* IrIn3 (space group Pnma), at 600 K: DFT (r2SCAN) median free path of the heat carriers 12 nm, median velocity of the phonons responsible for heat conduction 1.9 km/s, median τph (heat carriers) 5.6 ps
* C6H2Br2N2O (space group P212121), at 4 GPa: DD-r2SCANH computed band-gap energy 3.48 eV
* SnInSeS (space group R3m): DFT (r2SCAN) volume 25.1 Å³ per atom
* Ir3Si4 (space group Pnma): DFT (r2SCAN) vibrational Helmholtz free energy at 50 K 48 meV/atom, vibrational Helmholtz free energy at 100 K 45 meV/atom, vibrational Helmholtz free energy at 200 K 33 meV/atom, vibrational Helmholtz free energy at 298 K 11 meV/atom, vibrational Helmholtz free energy at 600 K -96 meV/atom, vibrational Helmholtz free energy at 1000 K -295 meV/atom
* Mg2PbBi2 (space group P-3m1): hybrid DFT (HSE06) computed band-gap energy 0.66 eV
* NaTiSbO5 (space group C2/c): DFT (r2SCAN) formation energy relative to the convex hull 25 meV/atom, E_coh per atom 5.15 eV per atom, mass density 4.32 g/cm³, formation energy with SOC -2.335 eV per atom
* Ba2NiCoN2 (space group C2/m), double counting: fixed, bands: pbesol, kelvin: 600: PBEsol+DMFT at 600 K with a fixed double counting share of the density of states projected onto magnetic ions at the poorer gap edge in dynamical mean-field theory (0 if there is no gap or a wide band sets it) 0.00 %
* ScO (space group P63/mmc), nitrogen atom occupying an oxygen lattice site, 1 in 18: DFT (r2SCAN) substitutional energy 1.87 eV
* Pd4AuIn (space group C2/m), at 12 GPa: vdW-DF-cx mean density of states in a window of roughly ±0.2 eV centred on EF 0.458 states/eV per atom
* baddeleyite (ZrO2), silicon–tantalum complex (Si_Zr–Ta_Zr): DFT (r2SCAN) metastable (+/0) CTL above the VBM 3.99 eV, metastable (0/−) CTL above the VBM 4.00 eV
* GdCuAs2(102) slab (space group P4/nmm), CuAs termination above Gd: DFT (r2SCAN) work function φ 3.92 eV
* Al4NAs2Sb (space group I-4): DFT-PBEsol GH 41.70 GPa, Young's modulus (Voigt–Reuss–Hill average) 107.4 GPa, elastic modulus C11 124.7 GPa, elastic modulus C12 64.06 GPa, elastic modulus C13 66.65 GPa, elastic modulus C33 114.1 GPa
* PdZn (space group C2/m): DFT (r2SCAN) mean ε2 over 800–2500 nm (interband only, no Drude term) 20
* bct indium (101)/hexagonal molybdenum phosphide (10-11), coincidence cell 2: r2SCAN+rVV10 work of separation per unit area 2.35 J/m^2, minimum interfacial distance 2.78 Å, ΔΦ (In relative to MoP) -0.427 eV
* Y4CON2 (space group R-3m): DFT-PBEsol formation energy per atom -1.79 eV per atom
* ThAl2 (space group P6/mmm): DFT (r2SCAN) volume 23.4 Å³ per atom; vs lab value: volume = 23.13 Å³/atom (diffraction)
* Hf2TiFe3 (space group P4/mmm): DFT (r2SCAN) TCW 184 K
* SrNiIrGe2 (space group I-4m2): DFT (r2SCAN) Sr 4d contribution to N(EF) in states per eV per Sr atom 0.33, Ni 3d contribution to N(EF) in states per eV per Ni atom 0.47, Ir 5d contribution to N(EF) in states per eV per Ir atom 0.48, Ge 4s contribution to N(EF) in states per eV per Ge atom 0.032, Ge 4p contribution to N(EF) in states per eV per Ge atom 0.29
* L12 Ni3Ge, cadmium atom occupying a germanium lattice site, 1 in 8: DFT-PBEsol mean density of states in a window of roughly ±0.4 eV centred on EF 0.870 states/eV per atom
* InGaP (50% In)/In0.5Al0.5As0.75P0.25 heterostructure, (001) orientation, at the in-plane lattice constant of GaAs: HSE06 with spin–orbit coupling band offset CBM(In0.5Al0.5As0.75P0.25) − CBM(In0.5Ga0.5P) 0.0411 eV, band offset VBM(In0.5Ga0.5P) − VBM(In0.5Al0.5As0.75P0.25) -0.229 eV, computed Eg(In0.5Ga0.5P) 1.94 eV, computed Eg(In0.5Al0.5As0.75P0.25) 1.75 eV
* Ta2Pd9Te (space group P4/mmm): DFT (r2SCAN) spectral position of the reflectivity minimum 440 nm, reflectance at the dip 54 %
* Sc2AuZn (space group P4/mmm): DFT (r2SCAN) ε2^inter(0.5 eV) 115, ε2^inter(0.75 eV) 52, ε2^inter(1 eV) 22, ε2^inter(1.25 eV) 14, ε2^inter(1.5 eV) 13, ε2^inter(2 eV) 11
* AgSeO2F (space group P21/m): DFT (r2SCAN) CBM effective mass 0.81 m_e
* CrTi2HfN4 (space group R3m), at 6 GPa: DFT-PBEsol volume 9.4 Å³ per atom